[HSE06 + SOC] orthorhombic ordered Hg0.5Cd0.5S [Pmn2_1], electrons as charge carriers: Seebeck coefficient S at T = 600 K and doping concentration 1e+18 cm⁻³ = -320 uV/K, Seebeck coefficient S at T = 600 K and doping concentration 1e+19 cm⁻³ = -144 uV/K, Seebeck coefficient S at T = 600 K and doping concentration 1e+20 cm⁻³ = -45 uV/K
[r2SCAN+U] monoclinic CeCrO6Pb2 [P2_1/c]: paramagnetic Curie–Weiss temperature = 7.0 K
[r²SCAN] Sr3PdGa2 [Pnma]: saturation magnetisation μ_0M_s = 0.014 T, spin polarization of the density of states at the Fermi level = 2 %
[SevenNet-0 (machine-learned potential)] hexagonal Ag2Ca [P6/mmm]: formation energy = -0.29 eV atom⁻¹; vs experiment: Ag2Ca (KHg2 type, Imma): formation enthalpy = -72.31 kJ/mol (solution calorimetry)
[r²SCAN] orthorhombic GaMgZn6 [Pmm2]: formation energy = 0.02 eV atom⁻¹
[r²SCAN] triclinic As3Ru [P-1]: 24 component of the elastic stiffness tensor in Voigt notation = -15.3 GPa, 25 component of the elastic stiffness tensor in Voigt notation = 2.7 GPa, 26 component of the elastic stiffness tensor in Voigt notation = -31.0 GPa, 34 component of the elastic stiffness tensor in Voigt notation = -1.5 GPa, 35 component of the elastic stiffness tensor in Voigt notation = -13.5 GPa, 36 component of the elastic stiffness tensor in Voigt notation = -1.8 GPa
[r²SCAN] tetragonal BaFe2Se4 [I4/m]: average Bader volume of Ba = 29.4 Å3, average Bader volume of Fe = 12.4 Å3, average Bader volume of Se = 32.1 Å3
[r2SCAN+rVV10 shifted to the HSE06 gap] monoclinic C10H8O6Zn [C2/c]: refractive index n (λ → ∞) = 1.75, ε_∞ = 3.06, refractive index at a wavelength of 589 nm = 1.81, birefringence in the long-wavelength limit = 0.266, birefringence value (Δn) at λ = 589 nm = 0.294, constringence = 13